Calculated properties

- orthorhombic TiNiRhAu (Pmmm): r2SCAN calculated band gap with spin-orbit coupling 0.00 eV
- Ba2V1.5As0.5O7 (P-1), randomly mixed alloy: HSE06 calculated band gap with spin-orbit coupling 5.18 eV
- tetragonal SrAu2In6 (P4/mmm): r2SCAN calculated band gap with spin-orbit coupling 0.00 eV
- hexagonal Sc8Te (P-62m): r2SCAN calculated band gap with spin-orbit coupling 0.00 eV
- cubic CsTe2O6 (Fd-3m): HSE06 calculated band gap with spin-orbit coupling 0.00 eV; vs expt.: CsTe2O6 (R-3m): band gap 1.36 eV (powder, diffuse reflectance)
- Ba2LaNb0.25Bi0.75O6 (C2/m), randomly mixed alloy: HSE06 calculated band gap with spin-orbit coupling 3.73 eV
- monoclinic Na6CdSn2 (C2/m): HSE06 calculated band gap with spin-orbit coupling 0.00 eV
- orthorhombic BaZnSb2 (Pnma): HSE06 calculated band gap with spin-orbit coupling 0.00 eV
- Rb4Ce3BiTe8 (R-3m): r2SCAN+rVV10 calculated band gap with spin-orbit coupling 0.70 eV
- tetragonal Ta3PdCu (I4mm): r2SCAN calculated band gap with spin-orbit coupling 0.00 eV
- hexagonal YCuPb (P63mc): HSE06 calculated band gap with spin-orbit coupling 0.00 eV
- hexagonal UCoSn (P-62m): r2SCAN calculated band gap with spin-orbit coupling 0.00 eV; vs expt.: band gap 0 eV (ZrNiAl type, a metal, no gap)
- orthorhombic CaAu2Ga4 (Pnma): r2SCAN calculated band gap with spin-orbit coupling 0.00 eV
- rhombohedral ScGaTe2 (R-3m): HSE06 calculated band gap with spin-orbit coupling 0.00 eV
- hexagonal Ti2IrAuAl2 (P-6m2): r2SCAN calculated band gap with spin-orbit coupling 0.00 eV
- tetragonal VFe2Ir (P4/mmm): r2SCAN calculated band gap with spin-orbit coupling 0.00 eV
- monoclinic Sr2MgPuO6 (P21/c): HSE06 calculated band gap with spin-orbit coupling 3.53 eV
- orthorhombic Ce2Pb3Bi3 (Pmmm): r2SCAN+rVV10 calculated band gap with spin-orbit coupling 0.00 eV
- tetragonal Ti2TaAu (P4/mmm): r2SCAN calculated band gap with spin-orbit coupling 0.00 eV
- CuVTe2 (P21/m): r2SCAN calculated band gap with spin-orbit coupling 0.00 eV
- rhombohedral CuSbAsTe (R-3m): r2SCAN+rVV10 calculated band gap with spin-orbit coupling 0.00 eV
- AlSbAs (89.1% As) (F-43m), randomly mixed alloy: HSE06 calculated band gap with spin-orbit coupling 1.89 eV, least direct gap at the points calculated 2.68 eV, calculated gap bowing 1.17 eV, bowing with spin-orbit coupling 1.22 eV
- rhombohedral K8HBr3Cl4 (R-3m): HSE06 calculated band gap with spin-orbit coupling 4.63 eV
- orthorhombic La6Pd2Sn (Immm): r2SCAN calculated band gap with spin-orbit coupling 0.00 eV
- cubic ZrTiCoIr (F-43m): r2SCAN calculated band gap with spin-orbit coupling 0.00 eV
- monoclinic Pt3Cu5 (C2/m): r2SCAN calculated band gap with spin-orbit coupling 0.00 eV
- InN0.967P0.033 (P63mc), randomly mixed alloy: HSE06 calculated band gap with spin-orbit coupling 0.61 eV, calculated gap bowing 2.67 eV
- tetragonal Ni5SbSe2 (I4/mmm): r2SCAN+rVV10 calculated band gap with spin-orbit coupling 0.00 eV
- trigonal NbWMo (P3m1): r2SCAN calculated band gap with spin-orbit coupling 0.00 eV
- orthorhombic La4Au3Zn (Pmm2): r2SCAN calculated band gap with spin-orbit coupling 0.00 eV
- PdPtIn2 (Fm-3m): r2SCAN calculated band gap with spin-orbit coupling 0.00 eV
- cubic Rb4CaU3S12 (Im-3m): HSE06 calculated band gap with spin-orbit coupling 0.82 eV